Computed values

RaCs$_{2}$P$_{2}$O$_{6}$ (R-3m, rhombohedral) was studied in DFT-HSE06, where its calculated minimum direct band gap equals 6.24 eV, its calculated fundamental gap including spin–orbit effects equals 5.75 eV and its calculated lowest direct bandgap including spin-orbit interaction equals 6.24 eV.

Cu$_{3}$LaSr$_{2}$O$_{6}$ (P4/mmm, tetragonal) was studied in DFT-HSE06, where its calculated minimum direct band gap equals 2.91 eV.

Gd6MoO12 (R-3) was studied in DFT-r2SCAN, where its calculated minimum direct band gap equals 2.46 eV.

Within DFT-HSE06, CuBr (cuprous bromide) (P6$_{3}$/mmc, hexagonal) is found to have a calculated minimum direct band gap of 2.07 eV and a calculated fundamental gap including spin–orbit effects of 2.04 eV. As measured, CuBr (cubic (Td), F-43m) has a band gap of 3.08 eV (single crystal, direct). As measured, CuBr (sphalerite, F-43m) has a band gap of 2.96 eV (298 K).

Pa$_{2}$LiCs$_{3}$Se$_{6}$ (C2/m, monoclinic) was studied in DFT-HSE06, where its calculated minimum direct band gap equals 2.23 eV.

KTlGeF6 (P312) was studied in DFT-HSE06, where its calculated minimum direct band gap equals 6.45 eV, its calculated fundamental gap including spin–orbit effects equals 6.09 eV and its calculated lowest direct bandgap including spin-orbit interaction equals 6.22 eV.

Within DFT-r2SCAN, Sn$_{2}$Ca$_{5}$Sb (I4/mcm, tetragonal) is found to have a calculated minimum direct band gap of 0.36 eV and a calculated fundamental gap including spin–orbit effects of 0.35 eV.

Within DFT-HSE06, BaCe₂MnN₄ (#63) is found to have a calculated minimum direct band gap of 1.13 eV.

Within PBE0, TbMnO3 (Pnma) (remark: 4f levels left out) is found to have a calculated minimum direct band gap of 3.88 eV. Measurements on it find a smallest direct gap of 1.7 eV (single crystal, 295 K, ellipsometry).

CsMgInF6 (Imma) was studied in DFT-HSE06, where its calculated minimum direct band gap equals 7.03 eV and its calculated fundamental gap including spin–orbit effects equals 6.94 eV.

zincblende magnesium sulphide was studied in HSEsol, where its calculated minimum direct band gap equals 4.45 eV, its mass density equals 2.09 g cm⁻³ and its energy above the convex hull of competing phases equals 64 meV atom⁻¹. As measured, MgS (cubic, Fm-3m) has a density of 2.68 g/cm³ (298 K).

Tm$_{2}$LaCs$_{3}$Te$_{6}$ (C2/m, monoclinic) was studied in DFT-HSE06 (remark: 4f levels left out), where its calculated minimum direct band gap equals 2.57 eV, its calculated fundamental gap including spin–orbit effects equals 1.74 eV and its calculated lowest direct bandgap including spin-orbit interaction equals 2.44 eV.

Within DFT-HSE06, BaBi2O6 (P-31m) is found to have a calculated minimum direct band gap of 2.85 eV. In the lab, it shows an optical gap of 1.93 eV (diffuse reflectance).

Within DFT-HSE06, PuNp$_{2}$K$_{3}$Se$_{6}$ (C2/m, monoclinic) is found to have a calculated minimum direct band gap of 1.77 eV.

WFeBa$_{2}$O$_{6}$ (I4/mmm, tetragonal) was studied in r2SCAN+U, where its calculated minimum direct band gap equals 1.66 eV.

BaSrMgTe₃ (#62) was studied in DFT-HSE06, where its calculated minimum direct band gap equals 2.26 eV, its calculated fundamental gap including spin–orbit effects equals 2.01 eV and its calculated lowest direct bandgap including spin-orbit interaction equals 2.01 eV.